Computed values

H6Li2Pt (Fm-3m), Ga on the Pt site, 1 of 8 replaced; hybrid DFT (HSE06); computed widest gap near the Fermi level: 1.531 eV; computed gap between filled and empty levels: 0.000 eV; net spin moment of the cell: 1 μB; largest spin moment on one atom: 0.075 μB
tetragonal PtS, Be on the Pt site, 1 of 16 replaced; r2SCAN-L; computed widest gap near the Fermi level: 0.591 eV; computed gap between filled and empty levels: 0.591 eV; vs experimental value: undoped PtS (P42/mmc): optical gap = 0.8 eV (300 K, direct)
As6Ga11P4Sb2Si (Cm); hybrid DFT (HSE06); computed widest gap near the Fermi level: 0.521 eV; computed gap between filled and empty levels: 0.000 eV
LiO (C2/m), Mg on the Li site, 4.17% Mg doping; RS-DDH; computed widest gap near the Fermi level: 5.214 eV; computed gap between filled and empty levels: 5.214 eV; net spin moment of the cell: 1 μB; largest spin moment on one atom: 0.510 μB; vs experimental value: undoped LiO (P63/mmc): optical gap = 3.0 eV (powder, 295 K, UV/Vis diffuse reflectance)
Br4CuGa (I-4), Sn on the Ga site, 20% Sn doping; DFT (r2SCAN); computed widest gap near the Fermi level: 1.619 eV; computed gap between filled and empty levels: 0.291 eV
GeSiO4 (P21/c), neutral Ge vacancy, 36-atom cell; DFT (r2SCAN); computed widest gap near the Fermi level: 3.275 eV; computed gap between filled and empty levels: 0.000 eV
B2C8N8Zn, neutral C vacancy (site 2 of 2) in a sheet, periodic cell with 19 atoms; hybrid DFT (HSE06); computed widest gap near the Fermi level: 4.903 eV; computed gap between filled and empty levels: 4.903 eV; net spin moment of the cell: 2 μB
BCl2O3RbZn2 (R32), Cd on the Zn site, 25% Cd doping; hybrid DFT (HSE06); computed widest gap near the Fermi level: 4.763 eV; computed gap between filled and empty levels: 4.763 eV; vs experimental value: undoped BCl2O3RbZn2 (R32): optical gap = 6.26 eV (UV absorption)
ordered Mg0.2Hg0.2Zn0.6Te (Cm), neutral Mg on the Zn site (site 3 of 3), periodic cell with 30 atoms; AM05; computed widest gap near the Fermi level: 0.559 eV; computed gap between filled and empty levels: 0.559 eV
stibnite S3Sb2, Zn on the Sb site (5-fold site), 1 of 16 replaced; r2SCAN+rVV10; computed widest gap near the Fermi level: 1.400 eV; computed gap between filled and empty levels: 0.000 eV; vs experimental value: undoped S3Sb2 (stibnite, Pnma): band gap = 1.72 eV
Cd5Mg2S5Se2 (Cm); hybrid DFT (HSE06); computed widest gap near the Fermi level: 2.260 eV; computed gap between filled and empty levels: 2.260 eV
ramsdellite O2Ti, W on the Ti site, 1 of 8 replaced; hybrid DFT (HSE06); computed widest gap near the Fermi level: 2.620 eV; computed gap between filled and empty levels: 0.874 eV; net spin moment of the cell: 2 μB; vs experimental value: O2Ti (TiO2(B)): band gap = 3.0 eV (n-type)